[r²SCAN] NbP4O12 (Pbcn): crystallographic density Dx = 2.86 g/cc, decomposition energy (negative if stable) = 27 meV per atom, cohesive energy = 5.50 eV per atom
[r²SCAN] Mg2HfB6 (P6/mmm): crystallographic density Dx = 5.58 g/cc, decomposition energy (negative if stable) = 18 meV per atom, cohesive energy = 5.68 eV per atom, D(EF) = 0.15 per eV per atom
[r²SCAN] Sr2RhAu3Ge4 (P-4m2): crystallographic density Dx = 9.24 g/cc
[a learned potential] a-SiYAlLaON (24.5 at.% Si, 4.4 at.% Y, 4 at.% Al, 3.7 at.% La, 56.5 at.% O and 7 at.% N): dens. = 3.217 g/cc, atom density = 71.920 atoms/nm³, mean cation co-ordination number = 4.600
[r2SCAN+D3(BJ)] Hf4Ta4Te3Se (I4mm): crystallographic density Dx = 11.83 g/cc, average nearest-neighbor distance = 2.838 Å, a = 5.035 Å, unit-cell parameter c = 21.03 Å, avg. distance from Se to its 5 NNs = 2.735 Å, avg. distance from Te to its 5 NNs = 2.925 Å
[r²SCAN] Ba2CuTaTe5 (P1): crystallographic density Dx = 5.69 g/cc, decomposition energy (negative if stable) = 90 meV per atom, cohesive energy = 4.08 eV per atom
[r²SCAN] Ca2Cu6As5 (I4/mmm): crystallographic density Dx = 6.25 g/cc
[r²SCAN] Ni2Si3 (P63/mmc): crystallographic density Dx = 5.23 g/cc, decomposition energy (negative if stable) = 14 meV per atom, cohesive energy = 5.04 eV per atom, D(EF) = 0.27 per eV per atom
[r²SCAN] sodium metathioborate (R-3c): crystallographic density Dx = 2.00 g/cc, decomposition energy (negative if stable) = 1 meV per atom, cohesive energy = 4.19 eV per atom
[r2SCAN+U] Ba3Cr2PuO9 (P-3m1): crystallographic density Dx = 7.41 g/cc
[GGA-PBEsol] HfNbN2 (Fd-3m): crystallographic density Dx = 11.33 g/cc, decomposition energy (negative if stable) = 71 meV per atom, D(EF) = 0.39 per eV per atom
[r²SCAN] GdCoSi (Pnma): crystallographic density Dx = 8.01 g/cc, decomposition energy (negative if stable) = 68 meV per atom, cohesive energy = 5.08 eV per atom, D(EF) = 0.50 per eV per atom
[r²SCAN] RuBe2H6 (C2/m): crystallographic density Dx = 2.97 g/cc, decomposition energy (negative if stable) = 31 meV per atom, cohesive energy = 3.21 eV per atom
[HSE06] kyawthuite (SbBiO4): crystallographic density Dx = 8.132 g/cc, average nearest-neighbor distance = 2.014 Å, a = 7.112 Å, lattice parameter b = 11.06 Å, unit-cell parameter c = 5.017 Å, lattice angle β of the conventional cell = 125.2 deg [observed: b = 4.889 Å (powder XRD, on the paper's own axes)]
[r²SCAN] Chevrel phase EuMo6S8: crystallographic density Dx = 5.78 g/cc
[r²SCAN] LaCuSi (P-6m2): crystallographic density Dx = 5.96 g/cc, cohesive energy = 4.82 eV per atom, D(EF) = 0.514 per eV per atom
[r2SCAN+rVV10] a-Sb-Se (49 at.% Se, balance Sb) (remark: a learned potential made the glass): dens. = 5.466 g/cc, elastic modulus = 22.599 GPa, mean coordination number = 2.673, mean bond length = 2.707 Å, per-atom formation energy = -0.123 eV per atom
[r²SCAN] CuAl5Se8 (F-43m): crystallographic density Dx = 4.70 g/cc, decomposition energy (negative if stable) = 30 meV per atom, cohesive energy = 3.91 eV per atom
[r²SCAN] CuSnZn2O4 (P2/m): crystallographic density Dx = 6.054 g/cc, average nearest-neighbor distance = 1.949 Å, a = 5.482 Å, lattice parameter b = 3.178 Å, unit-cell parameter c = 6.191 Å, lattice angle β of the conventional cell = 106.5 deg
[r²SCAN] Y3MnNi8 (R3m): crystallographic density Dx = 7.63 g/cc, decomposition energy (negative if stable) = 14 meV per atom, cohesive energy = 4.74 eV per atom, D(EF) = 0.57 per eV per atom
[r²SCAN] Fe6AlGe (P-6m2): crystallographic density Dx = 7.39 g/cc
[r²SCAN] Ta7Cr6 (R-3m): crystallographic density Dx = 13.2 g/cc
[r²SCAN] Ba3ZrO5 (Pnma): crystallographic density Dx = 5.63 g/cc, decomposition energy (negative if stable) = 119 meV per atom, cohesive energy = 6.01 eV per atom
[r2SCAN+rVV10] a-Te-Ge-As (36 at.% Ge and 18 at.% As, balance Te) (remark: a learned potential made the glass): mass density ρm = 5.30 g/cc
[r²SCAN] Sc4Rh7Ge6 (Im-3m): crystallographic density Dx = 8.28 g/cc, decomposition energy (negative if stable) = -62 meV per atom, cohesive energy = 5.54 eV per atom, D(EF) = 0.44 per eV per atom [observed: density = 8.269 g/cm³ (U4Re7Si6 type, 293 K)]
[HSE06] cadmium hafnate (R3c), R3 chemical order, 100% hetero-pairs: crystallographic density Dx = 8.878 g/cc, average nearest-neighbor distance = 2.084 Å
[r²SCAN] Sr4IrGe (C2/c): crystallographic density Dx = 5.07 g/cc
[r²SCAN] CuSi2 (Fm-3m): crystallographic density Dx = 4.50 g/cc, cohesive energy = 4.16 eV per atom, D(EF) = 0.313 per eV per atom
[r²SCAN] Ir19Al14Si28 (I4/mmm): crystallographic density Dx = 8.74 g/cc, cohesive energy = 5.80 eV per atom, D(EF) = 0.25 per eV per atom
[r2SCAN+rVV10] amorphous zirconium barium oxide (Zr0.81Ba0.19O1.81) (remark: a learned potential made the glass): mass density ρm = 5.36 g/cc
[r²SCAN] Ta4Al3Si3 (P2/m), 1 + 1 superlattice: crystallographic density Dx = 9.500 g/cc, average nearest-neighbor distance = 2.645 Å, a = 6.209 Å, lattice parameter b = 3.684 Å, unit-cell parameter c = 6.794 Å, lattice angle β of the conventional cell = 90.15 deg
[r²SCAN] TaP2 (C2/m): crystallographic density Dx = 8.44 g/cc, decomposition energy (negative if stable) = -58 meV per atom, cohesive energy = 5.66 eV per atom, D(EF) = 0.05 per eV per atom [observed: density = 8.41 g/cm³ (NbAs2 type)]